Simulation summary

At the DFT-r2SCAN level, Fe$_2$ScBC (Cmcm, no. 63) shows a V/N of 10.7 A^3/atom.
At the DFT-r2SCAN level, Sr2NiO4 (Pbam) shows a V/N of 13.2 A^3/atom.
According to r²SCAN+U, CrBa$_2$SbO$_6$ (Fm$\bar{3}$m, no. 225) has a V/N of 13.1 A^3/atom.
According to DFT-r2SCAN, NiLaSiN (P4/nmm, no. 129) has a V/N of 15.2 A^3/atom.
According to DFT-r2SCAN, Ba2PdSi (Amm2) has a V/N of 31.9 A^3/atom.
Measurements on unstrained VO2 (P42/mnm) find a volume of 9.77 Å³/atom (diffraction). According to SevenNet-l3i5 (machine-learned potential), rutile VO$_2$ (uniaxial strain ∥ [110]: -1.2%) (remark: doubtful: it relaxed to a cell whose proportions differ from the given one's by over 8%) has a V/N of 10.2 A^3/atom.
At the PET-MAD-S 1.6 (machine-learned potential) level, CaCl4 (P-1) shows a V/N of 26.4 A^3/atom.
According to r²SCAN+rVV10, PuAgH$_2$Cl$_8$ (P$\bar{1}$, no. 2) has a V/N of 24.1 A^3/atom.
At the DFT-r2SCAN level, MgNi5Ga2 (I4/mmm) shows a V/N of 11.8 A^3/atom.
According to SevenNet-l3i5 (machine-learned potential), AlSbO4 (Cmmm) has a V/N of 10.5 A^3/atom.
At the DFT-r2SCAN level, Co$_4$MgLa$_8$ (C2/m, no. 12) shows a V/N of 29.9 A^3/atom.
At the r²SCAN+rVV10 level, InAu$_2$BaSe$_4$ (I222, no. 23) shows a V/N of 26.8 A^3/atom.
At the DFT-PBEsol level, Ga$_3$Al$_2$P$_4$Bi (R3m, no. 160) shows a V/N of 22.2 A^3/atom.
At the OFR2 level, Mg$_2$Hg$_2$Sr$_3$P$_4$ (P$\bar{3}$m1, no. 164) shows a V/N of 24.2 A^3/atom.
At the PBEsol+U level, MoYRa$_2$O$_6$ (Fm$\bar{3}$m, no. 225) shows a V/N of 14.9 A^3/atom.
According to DFT-r2SCAN, Mn2Ga3 (P-3m1) has a V/N of 16.0 A^3/atom.